DFT results

At the r2SCAN level, NdMn2Si2 (space group I4/mmm) (remark: 4f moments left out) shows a largest atomic moment of 3.42 μB, a magnetisation of 0.00 T, a size of the spin polarisation at Fermi level of 0.00 % and a lead of parallel spins over the best other order of -82 meV per magnetic atom. In experiments on it, the ordered moment is 2.83 μB (for Nd, 1.6 K, neutron diffraction) and the saturation moment per atom is 1.03 μB (ThCr2Si2 type, powder, 4.2 K, at 20 kOe, Faraday method).

At the rVV10 level, InYBr₆ (space group C2) shows a bulk modulus of 15 GPa.